Computed values

tetragonal ordered AgGa₀.₅Al₀.₅Te₂ in I4̄, V_Al (q = 0), Al-rich by r2SCAN+rVV10 → formation energy E_f 3.05 eV
ScMo2B4P in P-6m2 by DFT (r2SCAN) → bulk modulus K 246 GPa
orthorhombic ordered Cs₀.₂K₀.₈Br in Immm by r2SCAN+rVV10 → V/N 37.5 Å³ per atom
Li2B4O7 in I41cd by r2SCAN0, Reuss's bound, as under hydrostatic pressure → bulk modulus K 39 GPa
monoclinic Na₃CrNp₂S₆ in C2/m by DFT (r2SCAN) → valence-band effective DOS at room temperature 5.7e+19 per cm³, valence-band separation E_v1 − E_v2 within the VBM spin channel 0.10 eV, depth of the opposite-spin valence-band top below the VBM 2.00 eV
monoclinic Rb₂Y₂BiO₆ in C2/m by r2SCAN shifted to the HSE06 gap → refractive index at 589 nm normal to the ab plane 1.91, refractive index n_a at 589 nm 2.16, real part of the refractive index for E ∥ b at 589 nm 2.17
monoclinic Tm(SeO₃)F in P2₁/c by DFT (r2SCAN) → dimensionless Fröhlich coupling strength for electrons 4.21, electron polaron binding energy 231 meV, electron-polaron mass m_pol 4.9 m0, dimensionless Fröhlich hole–phonon coupling constant 5.83, average LO phonon energy 52 meV
tetragonal lanthanum oxyfluoride, Sm_La by r2SCAN with HSE06 band edges → free-to-bound emission linewidth at room temperature (hole capture in charge state -1) 0.57 eV
tetragonal ZrPbO₄ in I4̄m2 by DFT (r2SCAN) → lowest optical phonon frequency at Γ (imaginary shown as negative) 115.2 cm-1, average lattice thermal conductivity at room temperature 8.032 W/(m K), basal-plane (⊥ c) lattice thermal conductivity at room temperature 10.29 W/(m K), average κ_L at room temperature (isotopically pure) 8.063 W/(m K)
orthorhombic ordered Hg₀.₅Zn₀.₅Te in Pna2₁ by r2SCAN+rVV10 → gravimetric heat capacity at constant volume (298 K) 0.186 J/g·K
NASICON-type BaTi₄(PO₄)₆, mobile holes (h⁺) by HSE06+SOC (remark: The holes are so heavy that they may hop rather than move in bands, which the calculation assumes) → highest power factor normalised by the relaxation time at room temperature 4.6 ×10¹⁰ W/(m K² s), highest power factor normalised by the relaxation time at 600 K 4.9 ×10¹⁰ W/(m K² s), highest power factor normalised by the relaxation time at 900 K 5.3 ×10¹⁰ W/(m K² s)
MgMoN2 in P3m1, P3m1 order with 25% unlike pairs by DFT (r2SCAN) → V/N 9.9 Å³ per atom; vs lab value: MgMoN2 (P63/mmc): volume 9.68 Å³/atom (298 K, diffraction)
monoclinic Bi₄V₂O₁₁ in P2/c by DFT (r2SCAN) → shortest V–O bond length 1.68 Å, shortest Bi–O bond length 2.19 Å
monoclinic PdCuGe in C2/m by DFT (r2SCAN) → C11 215 GPa, C12 135 GPa, C13 90.3 GPa, C22 131 GPa, C23 111 GPa, C33 249 GPa
tetragonal CaPd₄Ge₂ in P4₂/mnm by DFT (r2SCAN) → mean atoms-in-molecules (AIM) charge on Ca 1.43 e, mean atoms-in-molecules (AIM) charge on Pd -0.42 e, mean atoms-in-molecules (AIM) charge on Ge 0.13 e
tetragonal SrCaSb in I4/mmm, at 300 K by r2SCAN+rVV10 → upper cut-off frequency enclosing 50% of the integrated spectral thermal conductivity κ(ω) for 100 nm grains 73 cm-1, upper cut-off frequency enclosing 90% of the integrated spectral thermal conductivity κ(ω) for 100 nm grains 172 cm-1